Simulation summary

With DFT-HSE06, we obtain for a magnesium vacancy (V_Mg) in cubic Mg₆TiO₈ (space group Fm3̄m, #225) a transition level below conduction band (+2/+1) of 5.16 eV, a transition level above valence band (+1/-1) of 1.01 eV, a transition level below conduction band (+1/-1) of 4.46 eV, a transition level above valence band (-1/-2) of 1.20 eV and a transition level below conduction band (-1/-2) of 4.27 eV.

Calculations on a neodymium dopant on a lanthanum site (Nd_La) in orthorhombic BaLaAuSeS₂ (space group Cmcm, #63) (optimal growth conditions for forming the defect) with r²SCAN+rVV10 with HSE06 band edges yield a formation energy with Fermi level in mid gap of 0.07 eV.

With DFT-HSE06, we obtain for monoclinic Y₃ONSe₂ (space group C2/m, #12) an electronic permittivity of 5.67, a refractive index of 2.38, a birefringence of 0.073, a reflectance below the gap of 0.167 and an electronic polarisability of 21.1 Å³ per formula unit.

Calculations on BeZnS2 (space group I-42d) with vdW-DF-cx yield a hole mass (harmonic mean over directions) of 0.595 m_e.

With DFT-r2SCAN, we obtain for RuAuZn2 (space group P4/mmm) a quadrupole coupling size (Zn) of 6.49 MHz and a highest NQR line (Zn) of 1.95 MHz.

With DFT-r2SCAN, we obtain for orthorhombic AgZn₆Ga₅ (space group Pmmm, #47) (remark: elastically unstable) an elastic constant (C44) of -2.9 GPa, an elastic constant (C55) of 8.7 GPa and an elastic constant (C66) of 5.9 GPa.

With DFT-r2SCAN, we obtain for L10 PdHg (remark: metallic, and in good metals electrons carry most of the heat) a bulk over shear modulus of 3.55, a longitudinal sound speed of 3.50 km/s, a transverse sound speed of 1.58 km/s, a mean sound speed of 1.79 km/s, a Debye temperature of 205 K and a minimum lattice thermal conductivity of 0.55 W/(m K).

Calculations on orthorhombic TaVO₅ (space group Pnma, #62) with G0W0 with the Bethe-Salpeter equation (from r²SCAN) yield a calculated optical gap by G0W0 and the Bethe-Salpeter equation of 3.48 eV, an energy of the lowest direct exciton by G0W0 and the Bethe-Salpeter equation of 3.51 eV and a calculated binding energy of the exciton that the optical gap counts of 0.53 eV.

With r²SCAN on a learned potential's paths, we obtain for O migration by the vacancy mechanism in ilmenite-type ZnTiO3 (space group R-3) (charge: -2, path: the easiest that leads in all three directions) a migration barrier in all three directions of 1.33 eV.

Calculations on tantalum on the zinc site (Ta_Zn) in orthorhombic Zn₂TaN₃ (space group Cmc2₁, #36) with r²SCAN with HSE06 band edges yield an emission width at 300 K (hole capture at charge +2) of 0.55 eV.

Calculations on monoclinic KV₂SbO₈ (space group C2/m, #12) with DFT-r2SCAN yield a volume of 15.9 Å³/atom.

With DFT-r2SCAN, we obtain for SrNi5P2 (space group Immm) an interband ε2 (3 eV) of 7.8 and an interband ε2 (5 eV) of 5.3.

Calculations on SnGe4Se5 (space group C2/m) (+1% uniaxial strain along [100], other dimensions held) with DFT-HSE06 yield a calculated band gap of 0.00 eV.

Experimentally, Al7As4Sb3 (alloy, F-43m) has a band gap of 1.64 eV (film, photocurrent spectrum). Calculations on Al7As4Sb3 (space group R3) with mTASK yield a calculated band gap of 2.43 eV.

In experiments on Os2Si3 (Pbcn), a = 11.094, b = 8.927, c = 5.551 Å (diffraction, on the paper's own axes). Calculations on Os2Si3 (space group Pbcn) with LAK yield a lattice constant a of 11.223 Å, a lattice constant b of 8.964 Å and a lattice constant c of 5.608 Å.

Calculations on EuMn2P2 (space group P-3m1) with DFT-r2SCAN yield a colour CIELAB (L*) of 65, a colour CIELAB (a*) of 0.00, a colour CIELAB (b*) of -2 and a colour CIELAB (C*) of 2.